DFT results

Crystal	Symmetry	Functional	Result	observed
Cu2AuBr4	P-42m, tetragonal	HSE06	largest unsigned sphere-projected magnetic moment among copper sites 0.26 μ_B	-
La2ScVO6	P21/c	HSE06	largest unsigned sphere-projected magnetic moment among vanadium sites 1.51 μ_B	-
CaZn2(O2)(PO4)2	C2/c, monoclinic	HSE06	largest unsigned sphere-projected magnetic moment among oxygen sites 0.56 μ_B	-
Ra2NbMoO6	Fm-3m, cubic	HSE06	largest unsigned sphere-projected magnetic moment among molybdenum sites 1.66 μ_B	-
Rb3W2Cl9	P63/mmc	HSE06	largest unsigned sphere-projected magnetic moment among tungsten sites 1.60 μ_B	-
Li2Ni(PO4)F	Pnma	HSE06	largest unsigned sphere-projected magnetic moment among nickel sites 1.74 μ_B	-
Fr2PtO2	I4/mmm, tetragonal	HSE06	largest unsigned sphere-projected magnetic moment among platinum sites 0.74 μ_B; largest unsigned sphere-projected magnetic moment among oxygen sites 0.44 μ_B	-
NaFeGe2O6	C2/c	HSE06	largest unsigned sphere-projected magnetic moment among iron sites 4.02 μ_B; largest unsigned sphere-projected magnetic moment among oxygen sites 0.11 μ_B	ordered moment = 3.857 μB (for Fe, 1.5 K, neutron powder diffraction)
CsTi5Se8	C2/m, monoclinic	HSE06	largest unsigned sphere-projected magnetic moment among titanium sites 0.82 μ_B	-
Fr2ZnF6	Fm-3m	HSE06	largest unsigned sphere-projected magnetic moment among zinc sites 0.42 μ_B; largest unsigned sphere-projected magnetic moment among fluorine sites 0.26 μ_B	-
RbNpVBr6	P-31c, trigonal	HSE06	largest unsigned sphere-projected magnetic moment among neptunium sites 3.77 μ_B; largest unsigned sphere-projected magnetic moment among vanadium sites 2.60 μ_B	-
PbMnO(BO3)	Pnma, orthorhombic	HSE06	largest unsigned sphere-projected magnetic moment among manganese sites 3.31 μ_B	-
YMn7O12	Im-3	HSE06	largest unsigned sphere-projected magnetic moment among manganese sites 3.50 μ_B	-
BaFe4Ti2O11	C2/c, monoclinic	HSE06	largest unsigned sphere-projected magnetic moment among iron sites 3.98 μ_B; largest unsigned sphere-projected magnetic moment among oxygen sites 0.18 μ_B	-
RbFe(SO4)2	P-3	HSE06	largest unsigned sphere-projected magnetic moment among iron sites 4.12 μ_B	-
Li2Mn(CO3)(PO4)	P21/m	HSE06	largest unsigned sphere-projected magnetic moment among manganese sites 3.33 μ_B	-